Computed values

When Rb2NaRhF6 (Fm-3m) is calculated with DFT (r2SCAN), the highest phonon frequency is 566 cm-1, the highest longitudinal phonon frequency at gamma is 566 cm-1, the mean phonon frequency is 233 cm-1, the Debye temperature of the mean phonon frequency is 446 K, the widest phonon gap is 207 cm-1 and the zero point energy is 43.3 meV/atom.
When LiGa2Al3O8 (P4332) is calculated with DFT (r2SCAN), the energy of formation is -2.83 eV/atom.
We ran DFT (r2SCAN) on MnCo2Zn2 (R-3m) and found that its elastic constant (C11) is 280 GPa, its elastic constant (C12) is 93.0 GPa, its elastic constant (C13) is 43.1 GPa, its elastic constant (C33) is 306 GPa, its elastic constant (C44) is 46.5 GPa and its elastic constant (C14) is -42.8 GPa.
When Ga2SbTe4Cl7 (P21/c) is calculated with r2SCAN+rVV10, the theoretical least direct gap is 1.48 eV and the theoretical band gap with spin-orbit coupling is 1.33 eV.
We ran PET-OMat-S (machine-learned potential) on CsNa2AsSe4 (I-42m) (same cell size and shape as CsNa2SbSe4) and found that its bulk modulus is 13 GPa.
Measurements on CdS (F-43m) at ambient pressure find a volume of 24.81 Å³/atom (diffraction). When CdS (R3m) (at 3 GPa) is calculated with hybrid DFT (HSE06), the volume is 24.4 Å³/atom.
We ran DFT (r2SCAN) on Ag2CuAuF6 (P-1) and found that its distance to the next valence band of its spin is 0.17 eV.
We ran HSE06 with spin–orbit coupling on conduction electrons in ε-bismuth trioxide and found that its Seebeck coefficient at 300 K (doping 1e+18 per cm³) is -445 μV/K, its Seebeck coefficient at 300 K (doping 1e+19 per cm³) is -252 μV/K and its Seebeck coefficient at 300 K (doping 1e+20 per cm³) is -93 μV/K.
When the 121Sb Mössbauer resonance in La10Sb3Te3 (P-62m) is calculated with r2SCAN+rVV10, the isomer shift against InSb (Sb) is 1.34 mm/s, the quadrupole coupling (Sb) is -2.09 mm/s, the field gradient Vzz (Sb) is 4.76 ×10²¹ V/m² and the field gradient's asymmetry (Sb) is 0.75.
We ran the study of a defect in HSE06 (with r2SCAN's lattice and size correction) on a zirconium atom occupying an yttrium lattice site (ZrY) in alpha-YDS and found that its defect's donor level by HSE06, below the conduction-band bottom is 1.97 eV, its defect's acceptor level by HSE06, above the valence-band top is 5.53 eV and its defect's deepest level by HSE06, from the nearer band edge is 1.97 eV.
When Sn3Se2S (P-3m1) is calculated with r2SCAN+rVV10, the shear modulus is 33.0 GPa, the Young's modulus is 83.0 GPa, the Poisson ratio is 0.26, the density is 5.84 g/cm³, the hydrostatic bulk modulus is 57.2 GPa and the universal anisotropy index is 2.1.
We ran r2SCAN+U on Ba3Fe2O8 (C2/m) and found that its bulk modulus is 75 GPa.
When Dy5Ga3 (I4/mcm) is calculated with DFT (r2SCAN), the energy of formation is -0.59 eV/atom.
When SrLa3Cu2O8 (Amm2) is calculated with hybrid DFT (HSE06), the theoretical band gap is 0.85 eV.
As measured, NiAl (Pm-3m) has a formation enthalpy of -120 kJ/mol (B2). When B2 NiAl (Pm-3m) is calculated with r2SCAN+D4, the energy of formation is -0.69 eV/atom.
We ran SevenNet-l3i5 (machine-learned potential) on Co2In3Ni2 (R3m) (remark: without LO-TO splitting) and found that its top optical phonon is 277 cm-1.